Simulation summary

r2SCAN+D3(BJ) run on MoWS4 (Cm), two-dimensional structure, 2L finished: cleaving energy = 0.47 J/m^2
r2SCAN+rVV10 run on Ba3PtO (Pnma) finished: atomic volume = 28.7 Å³ per atom
DFT-r2SCAN run on BiAgSCl2 (Cmcm) finished: atomic volume = 24.3 Å³ per atom [measured: volume 24.02 Å³/atom (diffraction)]
DFT-r2SCAN run on PdSc2N2 (I4/mmm) finished: formation energy = -1.66 eV per atom